Calculated properties

formula  symmetry  system  theory  remark  result  measured
BiSbS3  R3m  -  HSE06 hybrid DFT  -  calculated min. direct gap 1.25 eV  -
berndtite (stannic sulfide)  P-3m1  at 0.5 GPa  PBE+D3  -  volume 22.8 Å3/atom  -
La3SnSb  Cmmm  -  r2SCAN+rVV10  -  volume 33.2 Å3/atom  -
tripotassium orthovanadate  I-42m  -  r2SCAN meta-GGA  -  volume 18.5 Å3/atom  volume = 17.82 Å³/atom (diffraction)
strontium thiocyanate  Immm  -  r2SCAN meta-GGA  -  mass per unit volume 2.32 g/cc; cohesive energy of the solid 5.16 eV/atom  -
Fe2O(SO4)F2  Ima2  -  DFT (PBE)  -  maximum atomic magnetic moment μ_max 3.40 Bohr magnetons; magnetisation μ_0M 0.00 T; ferromagnetic stabilization energy relative to the lowest competing magnetic order -332.5 meV per magnetic atom  -
LuOs2Si2  I4/mmm  -  DFT (PBEsol)  -  magnetic moment 0.00 Bohr magnetons per atom  -
Ca2AuAs  Fm-3m  -  r2SCAN meta-GGA  without LO-TO splitting  highest-frequency Γ mode without LO–TO splitting 192 cm^-1  -
ScNiAl2  Cmcm  -  r2SCAN meta-GGA  -  minimum plasma frequency over all directions 3.10 eV; maximum plasma frequency over all directions 4.83 eV; Fermi velocity (RMS average) 4.92 10⁵ m/s; ρλ 16.1 10⁻¹⁶ Ω m²; ρλ along the best axis 11.8 10⁻¹⁶ Ω m²; resistivity–mean free path product along the least favorable axis 24.9 10⁻¹⁶ Ω m²  -
SrCd2Si2  I4/mmm  on the lattice of SrCd2Ge2  DFT (PBEsol)  -  density of states N(E) averaged over approximately E_F ± 0.2 eV 0.423 states/eV per atom  -
Be(OH)F  Pmn2_1  -  r2SCAN meta-GGA  -  mass per unit volume 2.28 g/cc; energy relative to the most stable decomposition products 47 meV atom⁻¹; cohesive energy of the solid 4.87 eV/atom  -
niobium monophosphide  P-6m2  -  r2SCAN meta-GGA  -  volume 16.0 Å3/atom  -
ordered Ga0.5Al0.5As0.5Sb0.5  R3m  -  GW (G0W0 from PBEsol)  -  calculated energy band gap 1.07 eV  -
WRe2S3Se3  -  2D sheet, +2% biaxial strain in its plane  HSE06@PBE  -  calculated energy band gap 0.94 eV  -
CoMn2O6  C2/m  -  r2SCAN+U  -  magnetic moment 0.00 Bohr magnetons per atom  -
zinc-blende aluminum monophosphide  -  -  DFT (PBEsol)  -  orientation-averaged phonon thermal conductivity at 300 K 85.90 W/m-K; average κ_L at 300 K (isotopically pure) 85.90 W/m-K  thermal conductivity = 92 W/(m K) (sphalerite, 300 K)